Formula  Space group  Case  Method  Electronic specific heat coefficient [mJ/(mol K²)]  experiment
Co4CN  Fdd2, #43  -  PBEsol+DMFT  17.832  -
hafnium nickel nitride (Hf3NiN)  Cmcm, #63  -  PBEsol+DMFT  5.055  -
niobium arsenide (NbAs)  I4_1md, #109  -  PBEsol+DMFT  0.304  Sommerfeld coefficient = 0.09 mJ/(mol K²) (below 7 K, by thermal relaxation calorimetry, on three single crystals together)
Ti5TaSiC3  P3m1, #156  -  PBEsol+DMFT  20.63  -
Rh3Co5  P2/m  -  PBEsol+DMFT  103.28  -
PdGe  P213  at 15 GPa  PBEsol+DMFT  0.800  -
Co2AgSn4  R-3m  -  PBEsol+DMFT  10.927  -
intermetallic Mg3PtPd8  R-3m, #166  -  PBEsol+DMFT  21.13  -